Within r2SCAN+rVV10, monoclinic copper disulfide (P2/m) is found to have a bulk modulus of 85 GPa. Experiment gives CuS2 (Pa-3) a bulk modulus of 98.8 GPa (powder, X-ray diffraction to 7 GPa).

Within r2SCAN, NaBaPdH3 (P63/mmc) is found to have a bulk modulus of 38 GPa.

Within PET-OMat-S (machine-learned potential), orthorhombic Co4Ge4Zr3 (Immm) is found to have a bulk modulus of 158 GPa.

Within r2SCAN, Sc2ZrIn3 (P4/mmm) is found to have a bulk modulus of 81 GPa.

C8O4S2 (Pnnm) was studied in rVV10, where its bulk modulus equals 15 GPa.

Within r2SCAN, Ba8PtSi2O14 (C2/m) is found to have a bulk modulus of 82 GPa.

Within r2SCAN+U, monoclinic Ba3Hf2MoO9 (C2/m) is found to have a bulk modulus of 171 GPa.

Within r2SCAN, monoclinic AgAs4Ca2Cd3 (Pm) is found to have a bulk modulus of 56 GPa.